DFT results

With vdW-DF2, we obtain for NaAgC2 [P4/mmm] a calculated band gap of 1.5 eV.
With DFT-LDA, we obtain for 2H-MoSSe a calculated band gap of 0.7 eV. In the lab, MoSSe (P3m1) shows an optical gap of 1.68 eV (film, 1 layer, photoluminescence).
Calculations on TiAs [P6_3/mmc] (no spin) with DFT (r2SCAN) yield a calculated band gap of 0.0 eV.
Calculations on ZnGaPS [R3m] with G0W0 with spin-orbit coupling yield a calculated band gap of 3.0 eV.